Computed values

At the r²SCAN+U level, ScPuO4 (space group R-3m) shows a calculated VBM–CBM gap of 1.36 eV. At the optPBE-vdW level, a (0001) film of Fe7Ni2 (about 7 Å thick ({111} on the underlying cubic axes), with Ru for the outermost Fe) shows a density of states within about 0.2 eV of the Fermi energy of 1.843 states/eV per atom, a spin polarization near the Fermi level of -3.05 % and a maximum site-projected spin moment of 2.588 Bohr magnetons. According to r²SCAN+U, Fe4OF7 (space group P21) has an electron density-of-states effective mass of 37 m_0, a conduction-band effective DOS at room temperature of 5.6e+21 cm⁻³, an energy offset of the next same-spin conduction band of 0.01 eV, a hole mass of 31 m_0, a density of states effective mass of holes of 23 m_0 and an effective valence band density of states (300 K) of 2.7e+21 cm⁻³. At the r²SCAN with HSE06 band edges level, Hg on S's site in HgBeS2 (space group I-42d) shows a (0/-1) defect level above the top of the valence band of 2.40 eV and a (0/-1) defect level below the bottom of the conduction band of 0.10 eV. At the r2SCAN level, WB2 (space group Pmmn) shows a free-carrier plasma energy without interband screening of 4.49 eV, a minimum Drude plasma frequency over polarization directions of 4.03 eV, an αs (opaque sample) of 48 %, a visible light transmission (VLT) through a 10 nm film of 24 %, a hyperbolic bandwidth of 0.00 eV and a mean ε2 over 800–2500 nm (interband only, no Drude term) of 23. At the r2SCAN level, CaSn(BO3)2 (space group R-3) shows a bulk modulus B0 of 124 GPa. At the r2SCAN level, Na2Hg2O2(O2) (space group P-1) shows a rigidity modulus of 15 GPa and a Young's modulus of 41 GPa. According to r²SCAN+U, NiHfTeO6 (space group P-31c) has a bulk modulus B0 of 142 GPa. According to r²SCAN with HSE06 band edges, O vacancy in Ge(SeO3)2 (space group Pa-3) has a number of unpaired electrons in the +2 charge state of 0.00, a number of unpaired electrons in the +1 charge state of 1, a number of unpaired electrons in the 0 charge state of 0.00, a number of unpaired electrons in the -1 charge state of 1 and a number of unpaired electrons in the -2 charge state of 0.00. According to PBE0, Ge on La's site next to interstitial O in hexagonal La2O3 (space group P-3m1) (remark: the host may rearrange around O_i(+2)) has an association energy (Ge(La)^{•} + O(i)^{••} -> (Ge(La)–O(i))^{•••}, positive if bound) of -0.03 eV. According to r2SCAN, K2TlAlO4 (space group I-4) has a hull distance of 75 meV per atom, a crystal binding energy relative to isolated atoms of 4.26 eV atom⁻¹, a mass per unit volume of 4.71 g/cm3 and a ΔHf (incl. SOC) of -1.915 eV atom⁻¹. According to r2SCAN, Hf3Au4 (space group I4/mmm) has a free-carrier plasma energy without interband screening of 3.90 eV, a minimum Drude plasma frequency over polarization directions of 2.34 eV, a position of the lowest plasmon resonance of 11.45 eV, an αs (opaque sample) of 50 %, a visible light transmission (VLT) through a 10 nm film of 24 % and a hyperbolic bandwidth of 0.00 eV. According to r²SCAN+rVV10, Ag(001) on MgF2(110) (rutile structure) (remark: this method failed a lab check: a work of adhesion's change between two substrates) has an interfacial work of separation of 0.520 J/m2, a work of adhesion (limited to the metal's work of cohesion) of 0.517 J/m2 and a θc of 127 °. At the HSE06 level, Li3InP2 (space group P42/nmc) shows a calculated Eg (direct) of 1.83 eV, a calculated electronic band gap Eg with SOC included of 1.81 eV, a mass per unit volume of 3.06 g/cm3 and a decomposition energy (negative if stable) of -47 meV per atom. Experiment gives Li3InP2 (I41/acd) a band gap of 1.99 eV (powder, UV-Vis reflectance). At the r²SCAN+rVV10 level, Tl3Hg2PaSe6 (space group C2/m) shows an electric field gradient Vzz at Pa of -20.6 ×10²¹ V/m². According to r2SCAN, BiInTa2O8 (space group P-1) has a C45 of 3.0 GPa, a C46 of 4.2 GPa and a C56 of 2.4 GPa. At the PET-OMat-S (machine-learned potential) level, VNi (space group P4/mmm) shows an isotropic shear modulus μ (Hill approximation) of 86.92 GPa, a Hill-averaged Young's modulus of 226.8 GPa, an elastic constant C11 of 357.9 GPa, an elastic constant C12 of 95.63 GPa, an elastic constant C13 of 123.4 GPa and an elastic constant C33 of 339.6 GPa. According to PBE0, a missing O atom next to Sr incorporated on the Hf sublattice in ordered Hf0.5Zr0.5O2 (space group Pc) (an ordered alloy) has an association energy (Sr(Hf)′′ + V(O)^{••} -> (Sr(Hf)–V(O))^{×}, positive if bound) of 1.79 eV, an association energy (Sr(Hf)′′ + V(O)^{•} -> (Sr(Hf)–V(O))′, positive if bound) of 1.30 eV, an association energy (Sr(Hf)′′ + V(O)^{×} -> (Sr(Hf)–V(O))′′, positive if bound) of 0.35 eV and an association energy (Sr(Hf)′′ + V(O)′′ -> (Sr(Hf)–V(O))′′′′, positive if bound) of -0.02 eV. According to r²SCAN with HSE06 band edges, antisite Zn on the Ba sublattice in BaZn2O3 (space group Immm) (remark: further charges may be stable) has a full width at half maximum of the emission band at room temperature for hole capture at charge -2 of 0.66 eV. At the r2SCAN level, La3Ag2Au9 (space group Immm) shows a real part ε1 of the complex permittivity for 633 nm light of -6.4 and an absorptive part ε2 of the complex permittivity for 633 nm light of 12. At the r²SCAN+rVV10 with HSE06 band edges level, MgSe2(100) on Ca4P2O(001) shows a valence band lineup (MgSe2 measured from Ca4P2O) of -0.91 eV and a conduction band lineup (MgSe2 measured from Ca4P2O) of -0.28 eV. At the r²SCAN+rVV10 level, CsCrP2SeS6 (space group C2) shows a magnetic moment per atom of 0.00 μB per atom. At the r²SCAN+rVV10 level, KAg3Sn4Ge3Si3As12 (space group R3) shows a bulk modulus B0 of 44 GPa. At the r²SCAN+rVV10 with HSE06 band edges level, Br incorporated on the Te sublattice in pyrite-type MgTe2 (space group Pa-3) shows a full width at half maximum of the emission band at room temperature for hole capture at charge -1 of 0.30 eV. At the r2SCAN level, Ba2YGaO5 (space group P21/c) shows a conduction-band effective mass of 0.52 m_0. According to r²SCAN0, cubic double perovskite Ba2MgWO6 has an εs of 20.1. Measurements on it find a static permittivity of 19 (complex perovskite, at microwave frequency). At the r2SCAN level, Ba2Mg15Al2 (space group R-3m) shows a plasma frequency of 2.90 eV, an RMS Fermi velocity of 4.96 ×10⁵ m/s, an interconnect figure of merit ρλ of 31.6 ×10⁻¹⁶ Ω m², a minimum unscreened plasma frequency of 2.69 eV, a maximum plasma frequency of 3.28 eV and a product of bulk resistivity and mean free path (ρ0λ) along the optimal axis of 25.5 ×10⁻¹⁶ Ω m². At the r2SCAN level, Ag3ClF2 (space group Pmmn) shows a mass per unit volume of 6.61 g/cm3. At the r²SCAN+rVV10 level, Cs10Po4Se (space group I4/m) shows a NN Cs–Se separation of 3.68 angstrom and a NN Cs–Po separation of 3.88 angstrom. At the r²SCAN+rVV10 level, R3m InSe(0001) on R-3c Al2O3(0001) shows an interfacial work of separation of 0.37 J/m2, a closest atomic contact across the interface of 2.79 angstrom and an interface dipole Δ of -0.29 eV. According to r2SCAN, La3InGe (space group Fmmm) has a nearest-neighbour spacing d(In–In) of 2.88 angstrom and a NN La–Ge separation of 3.16 angstrom. At the r2SCAN level, Pr2C2H (space group C2/c) shows a bulk modulus B0 of 62 GPa.